{"formula": "orthorhombic Pd3Pb2As", "sg": "Cmc2_1, No. 36", "xc": "r²SCAN", "calculated band gap [eV]": 0.0}
{"formula": "TaNb3P4", "sg": "C2", "xc": "PBE", "calculated band gap [eV]": 0.0}
{"formula": "trigonal SrAlGeH", "sg": "P3m1, No. 156", "case": "under biaxial strain of +2% in the (0001) plane, other dimensions fixed", "xc": "PBEsol", "calculated band gap [eV]": 0.4}
{"formula": "rutile-type SiO2", "case": "at 7.5 GPa", "xc": "PBE0@PBE", "calculated band gap [eV]": 8.7, "measured": "SiO2 (P42/mnm) at ambient pressure: optical gap = 8.75 eV (single crystal, 290 K, optical absorption threshold)"}